When trigonal Hf3S5Te (space group P31m) is calculated with PET-MAD-S 1.6+D3(BJ) (machine-learned potential) (remark: without LO-TO splitting), the highest Γ-point phonon frequency is 317 cm⁻¹.
When monoclinic ordered Al0.5Ga0.5 (space group C2/m) (2/2 SL) is calculated with WC, the electronic density of states near the Fermi level (within about 0.4 eV) is 0.376 states/eV per atom.
When monoclinic Sr6AuN (space group C2/m) is calculated with rev-vdW-DF2, the electronic density of states near the Fermi level (within about 0.4 eV) is 0.772 states/eV per atom.
We ran DFT-PBEsol on the (100) surface of LaY2Sc2 (space group P4/mbm) (9.1 Å film) and found that its workfunction is 3.21 eV.
When orthorhombic Al2CO (space group Pna21) (at T = 300 K) is calculated with DFT-r2SCAN, the percentage ratio of third-order to harmonic forces under classical thermal sampling is 13, the percent of heat-carrying phonon scattering due to four-phonon processes is 6 and the Wigner coherence term as a percentage of total κL is 2.
When orthorhombic NbVB3 (space group Cmcm) is calculated with DFT-r2SCAN, the calculated energy band gap is 0.00 eV.
When rhombohedral La2SnTe (space group R-3m) is calculated with DFT-PBEsol, the lowest optical phonon frequency at Γ (imaginary shown as negative) is 96.79 cm⁻¹.
We ran r²SCAN+rVV10 on monoclinic C16H14Br2CuN2O4 (space group C2/c) and found that its atomic volume is 10.2 Å³ per atom.
We ran r²SCAN+rVV10 on RbZnAuSe2 (space group Cmme) and found that its zz component of the Rb electric-field-gradient tensor in its principal axis system is 1.70 ×10²¹ V/m², its EFG asymmetry parameter η at the Rb site is 0.10, its unsigned quadrupole coupling constant (QCC) of Rb is 5.49 MHz, its highest-frequency Rb NQR line is 2.75 MHz, its zz component of the Zn electric-field-gradient tensor in its principal axis system is 1.71 ×10²¹ V/m² and its EFG asymmetry parameter η at the Zn site is 0.23.
When triclinic C24H30O18P6Tb2 (space group P-1) is calculated with r²SCAN+rVV10, the bulk modulus is 19 GPa.
When cubic TaFe4Co (space group F-43m) is calculated with DFT-r2SCAN, the optical absorption per unit volume of a small spherical particle in water between 400 and 700 nm is 13 μm²/μm³ and the optical absorption per unit volume of a small spherical particle in water between 700 and 1350 nm is 3.7 μm²/μm³.
We ran DFT-r2SCAN on CsCl-type AuCd and found that its atomic volume is 18.8 Å³ per atom. In the lab, AuCd (Pm-3m) shows a volume of 18.30 Å³/atom (diffraction).
We ran r²SCAN+D3(BJ) on monoclinic ZrSn3S8 (space group Cm) and found that its formation energy per atom is -0.87 eV per atom.
When a-Se0.43Ge0.38Ga0.19 is calculated with r²SCAN+rVV10 (remark: a learned potential made the glass), the density is 4.91 g/cm³.
We ran r²SCAN+D4 on rhombohedral SbAsP6 (space group R3) (remark: doubtful) and found that its mean electronic dielectric constant ε∞ is 17.62 and its static refractive index n(0) averaged over directions is 4.198.
We ran r²SCAN+rVV10 on trigonal CdI2 (space group P-3m1) (at T = 300 K) and found that its median mean free path of heat-carrying phonons is 11 nm, its median heat-carrier speed is 1.4 km s⁻¹ and its median lifetime of heat-carrying phonons is 7.0 ps.
When orthorhombic RuInSn2 (space group Cmcm) is calculated with DFT-r2SCAN, the shortest Ru–Sn bond length is 2.76 Å and the shortest Ru–In bond length is 2.79 Å.
We ran DFT-r2SCAN on MgCo6Ga5 (space group Immm) and found that its mean atoms-in-molecules (AIM) charge on Mg is 1.60 e, its mean atoms-in-molecules (AIM) charge on Co is -0.43 e and its mean atoms-in-molecules (AIM) charge on Ga is 0.20 e.
We ran HLE17 on rhombohedral CsI3 (space group R-3m) and found that its CBM effective mass is 1.40 m0.
When YWN3 (space group Pmc21) is calculated with DFT-r2SCAN, the αe is 0.925, the electron-polaron binding energy Eb is 68 meV, the polaron mass for electrons is 0.75 m0, the hole polaron coupling constant (Froehlich alpha) is 1.23, the Eb (hole polaron) is 90 meV and the hole polaron effective mass is 1.5 m0.
When tetragonal RuPdPt2 (space group P4/mmm) is calculated with DFT-r2SCAN, the stiffness coefficient c11 is 410 GPa, the stiffness coefficient c12 is 172 GPa, the stiffness coefficient c13 is 205 GPa, the stiffness coefficient c33 is 342 GPa, the stiffness coefficient c44 is 116 GPa and the stiffness coefficient c66 is 100 GPa.
We ran r²SCAN+rVV10 on orthorhombic YInTe2 (space group Pmmn) and found that its shortest Y–Te bond length is 3.02 Å and its shortest In–Te bond length is 3.23 Å.
When monoclinic Ni3Cu (space group C2/m) is calculated with DFT-r2SCAN, the number of 3d electrons per nickel atom in filled states is 8.8, the occupied Ni 3d band center relative to the Fermi level is -2.15 eV, the number of 3d electrons per copper atom in filled states is 9.7 and the occupied Cu 3d band center relative to the Fermi level is -3.10 eV.
When orthorhombic CuAg2Zn (space group Imm2) is calculated with DFT-r2SCAN, the number of 3d electrons per copper atom in filled states is 9.8, the occupied Cu 3d band center relative to the Fermi level is -2.78 eV, the number of 4d electrons per silver atom in filled states is 9.9, the occupied Ag 4d band center relative to the Fermi level is -5.18 eV, the number of 3d electrons per zinc atom in filled states is 10 and the occupied Zn 3d band center relative to the Fermi level is -7.75 eV.